Reported measurements

As measured, C10H8CdCl2N2 (C2/c, 92 atoms per cell, 293 K, diffraction) is found to have a cell volume V of 1096 Å³.

As measured, ZrSO (P213, 12 atoms per cell, single crystal, 295 K, single-crystal X-ray diffraction) is found to have a cell volume V of 185.3 Å³.

H7C2NCl (P21/c, Z = 4, 100 K, diffraction) was studied experimentally, and its cell volume V equals 407.2 Å³.

As measured, Al3Fe2Si3 (P21/c, 64 atoms per cell, 294 K, diffraction) is found to have a cell volume V of 865 Å³.

K2HS2NO6 (C2/c, 48 atoms per cell, diffraction) was studied experimentally, and its cell volume V equals 665 Å³.

As measured, LaF3 (hexagonal, P-3c1, 24 atoms per cell) is found to have a cell volume V of 328.6 Å³.

C7H10N2O2 (P-1, Z = 2, diffraction) was studied experimentally, and its cell volume V equals 381.2 Å³.

TeO2 (P43212, 12 atoms per cell, powder X-ray diffraction) was studied experimentally, and its cell volume V equals 176 Å³.

PrCuSb2 (P4/nmm, 8 atoms per cell, diffraction) was studied experimentally, and its cell volume V equals 188.4 Å³.

As measured, U (Cmcm, 4 atoms per cell, 300 K) is found to have a cell volume V of 83 Å³.

As measured, Be12Cr (D2b, I4/mmm, Z = 2) is found to have a cell volume V of 218.7 Å³.

As measured, Al7C3N3 (P63mc, Z = 2, X-ray diffraction) is found to have a cell volume V of 285.7 Å³.

As measured, Ca3In (Fe3Al type (D0_3), Fm-3m, 16 atoms per cell) is found to have a cell volume V of 485.6 Å³.

GdRh3B (cubic perovskite, Pm-3m, Z = 1, 13 K, powder XRD) was studied experimentally, and its cell volume V equals 72.29 Å³.

As measured, C14H14CuN4O6 (P-1, Z = 1, 200 K, diffraction) is found to have a cell volume V of 405 Å³.

As measured, BaLiF3 (Pm-3m, 5 atoms per cell) is found to have a cell volume V of 63.76 Å³.

MoN2 (R3m, hexagonal axes, 9 atoms per cell, powder, 300 K, hexagonal setting, X-ray diffraction refinement) was studied experimentally, and its cell volume V equals 112.4 Å³.

V3Pd (A15, Pm-3n, 8 atoms per cell) was studied experimentally, and its cell volume V equals 112.5 Å³.

Nd3GaO6 (Cmc21, 40 atoms per cell, diffraction) was studied experimentally, and its cell volume V equals 590.7 Å³.

HoInAu (P-62m, 9 atoms per cell, diffraction) was studied experimentally, and its cell volume V equals 198.2 Å³.

As measured, BaCaC2O6 (P31m, Z = 12, diffraction) is found to have a cell volume V of 1614 Å³.

Ru2Y (C14, P63/mmc, 12 atoms per cell) was studied experimentally, and its cell volume V equals 210.3 Å³.

K4HgP2 (R-3m, hexagonal axes, Z = 3, diffraction) was studied experimentally, and its cell volume V equals 751.4 Å³.

UCrO4 (Pbcn, Z = 4, diffraction) was studied experimentally, and its cell volume V equals 290.1 Å³.

Ni (α, hcp, P63/mmc, 2 atoms per cell) was studied experimentally, and its cell volume V equals 22.14 Å³.

As measured, NiP3 (NiP3 type, Im-3, 32 atoms per cell, XRD) is found to have a cell volume V of 478.4 Å³.

As measured, BaO2 (C11, tetragonal, I4/mmm, 6 atoms per cell) is found to have a cell volume V of 99.76 Å³.

LuFeO3 (Pnma, 20 atoms per cell, diffraction) was studied experimentally, and its cell volume V equals 218.8 Å³.

K5CeCu2N12O24 (Pn-3, Z = 2, diffraction) was studied experimentally, and its cell volume V equals 1205 Å³.

CeZn3Cu2 (P6/mmm, Z = 1, diffraction) was studied experimentally, and its cell volume V equals 98.68 Å³.

As measured, Sr3Ir4Ge4 (I-43m, Z = 2, diffraction) is found to have a cell volume V of 456 Å³.

Na2ZnGe2Se6 (I4/mcm, Z = 4, 293 K, diffraction) was studied experimentally, and its cell volume V equals 1127 Å³.